Computed values

Ti₂Nb₄Mo₈AlAg in C2/m, uniaxial [100] strain of +0.8% / PBEsol / volume 15.9 Å³ per atom
InAl₂N₃ in P6₃mc / r²SCAN+rVV10 / volume 12.0 Å³ per atom
TiCO₃ in P1̄ / r²SCAN+U+rVV10 / volume 11.4 Å³ per atom
Gd₃Am₂O₁₀ in C2/m / r²SCAN / volume 12.9 Å³ per atom
Sc₂SnS₄ in Cmcm / PBEsol / volume 20.6 Å³ per atom
Mg₂CrB₆ in Pbam / r²SCAN / volume 9.2 Å³ per atom
C8H12N6NiO2S2 in P21/c / r²SCAN+rVV10 / volume 11.3 Å³ per atom
Sr₄Fe₄O₁₁ in Pnnm / r²SCAN+U / volume 12.3 Å³ per atom [lab value: Sr4Fe4O11 (Cmmm): volume = 12.17 Å³/atom (diffraction)]
Li5SnAs3 in C2/c / r²SCAN / volume 19.5 Å³ per atom
Eu2MgNbO6 in P21/c / r²SCAN / volume 12.3 Å³ per atom
V₄MoAl in P4/mmm / PBEsol / volume 13.6 Å³ per atom
ZrTe₅ in Cmcm / r²SCAN+D4 / volume 34.4 Å³ per atom
Ag₂CoSn in P6₃/mmc / MACE-MPA-0 (machine-learned potential) / volume 17.7 Å³ per atom
chalcopyrite AgGaTe₂ / Hartree-Fock+SOC / volume 34.6 Å³ per atom [lab value: volume = 29.51 Å³/atom (diffraction)]
Sn₂Ge₅C in Cmm2, (100) biaxial strain, ε = +0.8% / GFN1-xTB (tight binding) / volume 22.3 Å³ per atom
CO₂ in P4₂/mnm / r²SCAN+rVV10+SOC / volume 13.5 Å³ per atom [lab value: CO2 (Pa-3): volume = 14.82 Å³/atom (150 K, diffraction)]
C₁₄H₉IN₄O₂ in P2₁ / r²SCAN+rVV10 / volume 10.9 Å³ per atom
CrMn₂Ni in Fm3̄m, (001) biaxial strain, ε = +1.2% / PET-OMat-S (machine-learned potential) / volume 12.4 Å³ per atom
NiBiTe in P3m1 / LDA / volume 22.7 Å³ per atom
YP₃O₉ in Cc / r²SCAN / volume 14.7 Å³ per atom [lab value: YP3O9 (P21/m): volume = 14.33 Å³/atom (diffraction)]
NaCdI₃ in R3̄, (0001) biaxial strain, ε = +2% / HSE06 / volume 38.0 Å³ per atom
ZrSnPtSeS5 in Cm / r²SCAN+rVV10 / volume 22.1 Å³ per atom
ZrMnCo4ZnSn in P4/mmm / r²SCAN / volume 13.8 Å³ per atom
Ag3Cd2BiO6 in C2/m / r²SCAN / volume 15.7 Å³ per atom
DyInSe2 in R-3m / PBEsol / volume 26.9 Å³ per atom
TmPt₂Si₂ in I4/mmm / r²SCAN / volume 16.8 Å³ per atom [lab value: volume = 16.73 Å³/atom (diffraction)]
Sr4Pt2Cu in R-3m / r²SCAN / volume 28.5 Å³ per atom
Li2SrSnTe4 in I-42m / HSE06+D3 / volume 29.5 Å³ per atom
tetragonal Mo5Si3 in I4/mcm / revTPSS / volume 14.1 Å³ per atom [lab value: volume = 14.17 Å³/atom (diffraction)]
ZrMn₄In in F4̄3m, spin arrangement: tetrahedral / LDA (remark: doubtful) / volume 13.1 Å³ per atom
ZnIn₄P₄S in R3m / PBEsol / volume 24.3 Å³ per atom
InAl₃N₄ in Pm / PBEsol / volume 11.6 Å³ per atom